DFT results

Task: estimate the r2SCAN meta-GGA result for the Mössbauer hyperfine parameters of 155Gd in orthorhombic Gd3MoO7 (space group Pnma, #62).
Answer: ⟨δ⟩ relative to the SmPd3 source 0.54 mm/s

Q: What does r2SCAN+rVV10 give for monoclinic C6H4CuN2O10 (space group C2/c, #15)?
A: The electron DOS effective mass is 8.3 mₑ, the CB effective density of states at 300 K is 6e+20 cm⁻³, the splitting between the lowest CB and the next like-spin CB is 0.00 eV, the spin splitting between the conduction band edges is 0.21 eV, the mh* is 5.3 mₑ and the density-of-states mass md* for holes is 7.4 mₑ.

Task: estimate the r2SCAN meta-GGA result for the (110) cubic BaLaRh4 surface (space group F-43m, #216) (terminated by 2 Rh over BaLaRh2).
Answer: workfunction 2.98 eV

Q: What does r2SCAN+rVV10 with HSE06 band edges give for Pm-3m BaMoO3(100) on P4mm PbTiO3(100) (remark: this method failed a lab check: a barrier's change between two metals on one substrate)?
A: The electron injection barrier is 0.573 eV and the hole injection barrier is 2.28 eV.

Q: What does GGA-PBEsol give for a La substitutional on Ba (site 2 of 3) in tetragonal Ba5Ga (space group P4/mmm, #123) (1 in 20)?
A: The density of states N(E) averaged over approximately EF ± 0.4 eV is 1.385 states/eV per atom.

Task: estimate the HSE06+SOC result for valence-band holes in monoclinic ordered Sr3Sb0.5P1.5 (space group P21/m, #11).
Answer: Seebeck coefficient S at T = 900 K and doping concentration 1e+18 cm⁻³ 645 μV/K, Seebeck coefficient S at T = 900 K and doping concentration 1e+19 cm⁻³ 449 μV/K, Seebeck coefficient S at T = 900 K and doping concentration 1e+20 cm⁻³ 248 μV/K and Seebeck coefficient S at T = 900 K and doping concentration 1e+21 cm⁻³ 26 μV/K

Q: What does BEEF-vdW give for tetragonal Ba2WCuO6 (space group I4/mmm, #139) (-1% biaxial strain in the (001) plane)?
A: The magnetic moment is 0.10 Bohr magnetons per atom.

Task: estimate the r2SCAN meta-GGA result for SrAl2O4 (space group P63).
Answer: F_vib including zero-point energy at 50 K 79 meV atom⁻¹, F_vib including zero-point energy at 100 K 77 meV atom⁻¹, F_vib including zero-point energy at 200 K 68 meV atom⁻¹, F_vib including zero-point energy at 298 K 52 meV atom⁻¹, F_vib including zero-point energy at 600 K -29 meV atom⁻¹ and F_vib including zero-point energy at 1000 K -190 meV atom⁻¹

Task: estimate the r2SCAN meta-GGA result for cubic WMnRu2 (space group Fm-3m, #225).
Answer: per-atom electron population of the occupied W(5d) states 4.7, occupied W 5d band centre relative to EF -3.67 eV, per-atom electron population of the occupied Mn(3d) states 5.5, occupied Mn 3d band centre relative to EF -2.90 eV, per-atom electron population of the occupied Ru(4d) states 7.4 and occupied Ru 4d band centre relative to EF -3.14 eV

Task: estimate the r2SCAN+SOC result for orthorhombic HfS3 (space group Cmcm, #63).
Answer: valence-band spin splitting 0.00 meV, valence-band spin-splitting constant 0.00 eV Å, conduction band spin-splitting energy 0.00 meV and coefficient α of the linear-in-k spin splitting in the conduction band 0.00 eV Å

Q: What does r2SCAN+rVV10 with HSE06 band edges give for F-43m InAs(110) on a F-43m InP(110) substrate (remark: this method missed its lab check)?
A: The barrier height for electrons going from InP to InAs is -0.64 eV.
Experiment gives the interface of InP with InAs a conduction band offset of 0.5 eV (InP's edge is the higher).

Q: What does r2SCAN+rVV10 with HSE06 band edges give for Pnma CsPbBr3(010) on an I-42d CdSnP2(100) substrate?
A: The barrier height for holes going from CsPbBr3 to CdSnP2 is -0.348 eV and the barrier height for electrons going from CdSnP2 to CsPbBr3 is 0.120 eV.

Q: What does PET-OMAD-S (machine-learned potential) give for orthorhombic CsH2I (space group Pmmn, #59)?
A: The E_f is -0.82 eV per atom.

Q: What does GGA-PBEsol give for SnNb2O6 (space group C2/c)?
A: The lattice parameter a is 17.121 Å, the b-axis length is 4.872 Å, the cell parameter along the c axis is 5.567 Å and the crystallographic angle β is 91.50 degrees.
Measurements on SnNb2O6 (C2/c) find a = 17.12 Å (film, 20 nm, X-ray diffraction, on the paper's own axes).

Task: estimate the r2SCAN shifted to the HSE06 gap result for CeGdO2Te (space group I4mm).
Answer: calculated onset energy in excess of the band gap Eg 0.09 eV, photon energy at which the direct absorption coefficient reaches 10 μm⁻¹ 3.92 eV, 589 nm absorption coefficient due to k-conserving transitions 0.00 per μm and theoretical maximum power conversion efficiency of a 0.5 μm thick solar cell from direct absorption 11.5 %

Task: estimate the HSE06 hybrid DFT result for monoclinic HgAlTlSnBr4 (space group Cm, #8).
Answer: lowest zone-center optical phonon frequency (negative if imaginary) -32.34 cm^-1